ordered Si0.1Ge0.9 [I-4m2] by HSE06 hybrid DFT -> average volume per atom 23 Å³/atom
ZrPtPd4 [F-43m] by DFT-LDA -> average volume per atom 15 Å³/atom
Ni3CuGaGe3 [Pm] by r2SCAN+rVV10 -> average volume per atom 13 Å³/atom
CaPb2BiAuS5 [Cm] by rev-vdW-DF2 -> average volume per atom 25 Å³/atom
Rb2ScIO6 [R-3m] by r2SCAN meta-GGA -> average volume per atom 15 Å³/atom
Rb3Au7 [Cmmm] by r2SCAN meta-GGA -> average volume per atom 28 Å³/atom; vs measured: volume 26.89 Å³/atom (diffraction)
CuInSiS4 [I-4] by r2SCAN meta-GGA -> average volume per atom 22 Å³/atom
ordered RbAlAs0.5P0.5 [P2/c], (2,2) superlattice by r2SCAN meta-GGA -> average volume per atom 27 Å³/atom
MgScPt2Ga2 [P-3m1] by GGA-PBEsol -> average volume per atom 16 Å³/atom
ordered Ti0.5Zr0.5TaSi [I4mm] by TM -> average volume per atom 17 Å³/atom
LaCoPb [P4/nmm] by TM (remark: doubtful) -> average volume per atom 25 Å³/atom
ZrTa4Mo [Amm2], biaxial ε_∥ = -3%, (010) plane by GGA-PBEsol -> average volume per atom 17 Å³/atom
LiBaPuO5 [C2/c] by r2SCAN meta-GGA -> average volume per atom 16 Å³/atom
ZrCu4Ga [F-43m] by r2SCAN meta-GGA -> average volume per atom 14 Å³/atom
ThRh [Cmcm] by r2SCAN meta-GGA -> average volume per atom 23 Å³/atom
Li2AgReCl8 [P2/m] by r2SCAN+rVV10 -> average volume per atom 22 Å³/atom